{"compound": "tetragonal YBiCu2O2S2", "space_group": "P4mm", "method": "HSE06 hybrid DFT", "calculated band gap [eV]": 1.76}
{"compound": "trigonal Ti3W3Al2C4", "space_group": "P-3m1", "method": "DFT (PBEsol)", "calculated band gap [eV]": 0.00}
{"compound": "monoclinic ordered Mg0.5Zn0.5Se0.25S0.75", "space_group": "C2", "method": "DD-RSH-CAM", "calculated band gap [eV]": 4.38}
{"compound": "triclinic InMo3Se4", "space_group": "P-1", "method": "r2SCAN meta-GGA", "calculated band gap [eV]": 0.00}
{"compound": "monoclinic ordered Hf0.5Zr0.5SeTe", "space_group": "Cm", "method": "optB88-vdW", "calculated band gap [eV]": 0.00}
{"compound": "orthorhombic K2AuTaS4", "space_group": "Fddd", "method": "HSE06 hybrid DFT", "calculated band gap [eV]": 3.08}
{"compound": "ZrTeHI", "space_group": "R3m", "system": "sheet, 4 layers", "method": "HISS", "calculated band gap [eV]": 0.00}
{"compound": "hexagonal ordered Ba0.875Sr0.125S", "space_group": "P-6m2", "method": "DSH", "calculated band gap [eV]": 3.52}
{"compound": "monoclinic ordered Na0.5Li0.5PuBr4", "space_group": "P2/m", "method": "HSE06 hybrid DFT", "calculated band gap [eV]": 3.44}
{"compound": "monoclinic Na2Cu2ZrTe4", "space_group": "C2/m", "method": "DFT (PBEsol)", "calculated band gap [eV]": 0.00}
{"compound": "Na2LiAgSe2", "space_group": "Ibam", "method": "HSE06 hybrid DFT", "calculated band gap [eV]": 1.85}
{"compound": "orthorhombic Sr2CaP4", "space_group": "Fdd2", "method": "HSE06 hybrid DFT", "calculated band gap [eV]": 1.54}
{"compound": "Sc3TiZn4", "space_group": "P4/mmm", "method": "r2SCAN meta-GGA", "calculated band gap [eV]": 0.00}
{"compound": "LaCu2InO4", "space_group": "P-3m1", "system": "-3% biaxial strain in the (0001) plane", "method": "HSE06 hybrid DFT", "calculated band gap [eV]": 1.79}
{"compound": "Sc3ZrRu4", "space_group": "C2/m", "method": "HSE06 hybrid DFT", "calculated band gap [eV]": 0.00}
{"compound": "orthorhombic CoSbTe3", "space_group": "Pnma", "method": "HSE06 hybrid DFT", "calculated band gap [eV]": 0.23}
{"compound": "PbO", "space_group": "Pmn21", "system": "on the lattice of SnO", "method": "evGW@r2SCAN", "calculated band gap [eV]": 2.48, "experimental value": "unstrained PbO (tetragonal alpha-PbO, P4/nmm): band gap 1.9 eV (optical measurement)"}
{"compound": "CaMo0.5Fe0.5O3", "space_group": "Pnma", "system": "substitutionally disordered alloy", "method": "HSE06 hybrid DFT", "calculated band gap [eV]": 1.04}
{"compound": "triclinic AmSi2O2N2", "space_group": "P1", "method": "HSE06 hybrid DFT", "calculated band gap [eV]": 1.51}
{"compound": "Ag2TiS3", "space_group": "Cc", "method": "HSE06 hybrid DFT", "calculated band gap [eV]": 1.96}
{"compound": "monoclinic Ba3Mg2CdO6", "space_group": "C2", "method": "optPBE-vdW", "calculated band gap [eV]": 2.45}
{"compound": "δ-Lu6UO12", "method": "HSE06 hybrid DFT", "calculated band gap [eV]": 3.58}
{"compound": "monoclinic LiCdInSe3", "space_group": "Cm", "method": "HSE06 hybrid DFT", "calculated band gap [eV]": 2.04}
{"compound": "La2NpO4S", "space_group": "R-3m", "method": "r2SCAN+U", "calculated band gap [eV]": 1.82}
{"compound": "orthorhombic Ti2Sn3O10", "space_group": "Cmm2", "method": "DD-r2SCANH with spin-orbit coupling", "calculated band gap [eV]": 4.21}
{"compound": "tetragonal FrMgSb", "space_group": "P4/nmm", "method": "HSE06 hybrid DFT", "calculated band gap [eV]": 1.34}
{"compound": "monoclinic C10H10N2O2", "space_group": "P2_1/c", "method": "HSE06 hybrid DFT", "calculated band gap [eV]": 2.90}
{"compound": "hexagonal Au5Zn", "space_group": "P-62m", "system": "-1% [0001] uniaxial strain", "method": "r2SCAN meta-GGA", "calculated band gap [eV]": 0.00}
{"compound": "rhombohedral KZr4S8", "space_group": "R-3m", "method": "r2SCAN+rVV10", "calculated band gap [eV]": 0.00}
{"compound": "orthorhombic germania", "space_group": "Pnma", "method": "rVV10", "calculated band gap [eV]": 2.89, "experimental value": "GeO2 (amorphous): optical gap 5.6 eV (absorption edge, fused glass)"}
{"compound": "tetragonal BaPbP", "space_group": "P4/nmm", "method": "HSE06 hybrid DFT", "calculated band gap [eV]": 0.00}
{"compound": "rhombohedral CaAl2SnO6", "space_group": "R3", "method": "MGGAC", "calculated band gap [eV]": 3.64}